{"compound": "TiNbN2", "space_group": "P-6m2", "system": "on the lattice of TiMoN2", "method": "DFT-r2SCAN", "density of electronic states g(E) within roughly 0.2 eV on either side of the Fermi level [states/eV per atom]": 0.569, "avg. Fermi velocity vF [10⁵ m/s]": 2.536, "orientationally averaged unscreened plasma frequency [eV]": 3.475, "ħω_p,ab [eV]": 3.811, "c-axis Drude plasma frequency [eV]": 2.679, "bulk resistivity × MFP, directional mean [10⁻¹⁶ Ω m²]": 12.31, "measured": "Ti0.5Nb0.5N (alloy, Fm-3m): plasma energy = 8.57 eV (film, ellipsometry), plasma energy = 8.67 eV (film, ellipsometry)"}
{"compound": "Mg3AlN3", "space_group": "R3m", "method": "DFT-r2SCAN", "average volume per atom [A^3/atom]": 11.8}
{"compound": "cadmium telluride", "system": "+1.5% biaxial strain in the (001) plane, other dimensions held", "method": "PBE+D3(BJ)", "computed VBM–CBM gap [eV]": 0.70, "measured": "unstrained CdTe (sphalerite, F-43m): band gap = 1.5 eV (at Γ)"}
{"compound": "tin(II) chloride fluoride", "space_group": "Pnma", "method": "the Bethe-Salpeter equation (on r²SCAN's bands)", "total oscillator strength density of the lowest-lying bright exciton [per nm³]": 0.63, "ΔEST [meV]": 688.2, "f_osc (first bright exciton, optimal polarization) [per nm³]": 1.9, "BSE-calculated electron–hole binding energy of the lowest-lying spin-singlet exciton [eV]": 0.471, "splitting between the lowest singlet and the lowest bright exciton [meV]": 0.000}
{"compound": "Ba3CdTiN4", "space_group": "P4/nmm", "method": "DFT-r2SCAN", "mass density [g cm⁻³]": 5.77, "cohesive energy of the solid [eV/atom]": 4.36}
{"compound": "SrBeGe", "space_group": "P63/mmc", "method": "DFT-r2SCAN", "shear modulus G [GPa]": 49, "Young modulus [GPa]": 114}
{"compound": "Ca26BiS27", "space_group": "I4/mmm", "method": "DFT-r2SCAN", "average volume per atom [A^3/atom]": 23.3}
{"compound": "CoThI4Br2", "space_group": "C2/m", "method": "r²SCAN+U", "average volume per atom [A^3/atom]": 44.0}